DFT results

PBEsol gives Pd2MgCa2 in Immm an energy of formation of -0.63 eV per atom.
r2SCAN predicts that AgS2 in Cc has an energy of formation of -0.01 eV per atom.
r2SCAN predicts that AlNaS2 in R3m has an energy of formation of -1.37 eV per atom.
revTPSS predicts that TiLa2N2Te2 in I4/mmm (remark: doubtful: it includes the strain energy of another functional's geometry) has an energy of formation of -1.59 eV per atom.
PET-OMat-S (machine-learned potential) predicts that filled skutterudite Fe4CaSb12 has an energy of formation of -0.15 eV per atom.
r2SCAN gives V2AgLiO4F4 in P2/c an energy of formation of -2.56 eV per atom.
r2SCAN-L gives In3AlCu2Y6 in I4mm (remark: doubtful: it includes the strain energy of another functional's geometry) an energy of formation of -0.42 eV per atom.
r2SCAN+SOC gives SnY4Te4 in C2/m (remark: doubtful: it includes the strain energy of another functional's geometry) an energy of formation of -1.53 eV per atom.
HSE06 predicts that In2AuSc3 in P4/mmm (remark: doubtful: it includes the strain energy of another functional's geometry) has an energy of formation of -0.61 eV per atom.
r2SCAN gives RuNa4O4 in P-1 an energy of formation of -1.41 eV per atom.
r2SCAN+U predicts that Cu3GeTa3O11 in R-3c has an energy of formation of -2.31 eV per atom.
r2SCAN predicts that Zr8Ti in I4/mmm has an energy of formation of 0.09 eV per atom.
PBEsol gives IrNi7 in Fm-3m an energy of formation of 0.02 eV per atom.
r2SCAN predicts that Ag2RuLa3 in Immm has an energy of formation of -0.19 eV per atom.
r2SCAN+U+rVV10 gives FeCuI2Cl2 in C2 an energy of formation of -0.56 eV per atom.
r2SCAN predicts that Mo6GeSi2 in P-62m has an energy of formation of -0.14 eV per atom.
r2SCAN predicts that Na2KPOS3 in Cm has an energy of formation of -1.42 eV per atom.
r2SCAN predicts that In2AgCa6 in P-3m1 has an energy of formation of -0.37 eV per atom.
N12 gives SrHSeBr in P63mc an energy of formation of -1.15 eV per atom.
r2SCAN gives Zn2Hg2S3Se in R3m an energy of formation of -0.55 eV per atom.
r2SCAN predicts that Sr2NF in I41/amd has an energy of formation of -2.06 eV per atom.
r2SCAN gives CdHgTl2O4 in P4/mmm an energy of formation of -0.62 eV per atom.
r2SCAN predicts that PdIrLaGe2 in P4/nmm has an energy of formation of -0.88 eV per atom.
PBEsol gives Bi2GeTe4 in C2/m an energy of formation of -0.13 eV per atom. Measurements on Bi2GeTe4 (R-3m) find a formation enthalpy of -149.8 kJ/mol, or -0.2218 eV/atom (powder, 298 K, EMF of concentration cells).
HSE06 predicts that Ga7Fe8BTe8O48 in P3 has an energy of formation of -1.40 eV per atom.
r2SCAN predicts that Bi7BaRb6O21 in R-3 has an energy of formation of -1.33 eV per atom.
r2SCAN predicts that In2Mg2BaN4 in C2/m has an energy of formation of -0.52 eV per atom.
r2SCAN+U gives CoSO4 in Pnma an energy of formation of -1.55 eV per atom. In experiments on CoSO4 (Pnma), the formation enthalpy is -867.9 kJ/mol, or -1.499 eV/atom (298 K).
r2SCAN+rVV10 gives Nb2PtS6 in C2/m (remark: doubtful: it includes the strain energy of another functional's geometry) an energy of formation of -1.02 eV per atom.
PBE0 gives Al5Sc3O12 in Ia-3d an energy of formation of -3.36 eV per atom.
OFR2 predicts that AuCa2O3 in C2/m (remark: doubtful: it includes the strain energy of another functional's geometry) has an energy of formation of -2.04 eV per atom.
r2SCAN gives Ti4Sc3Ge2N10 in R-3m an energy of formation of -1.53 eV per atom.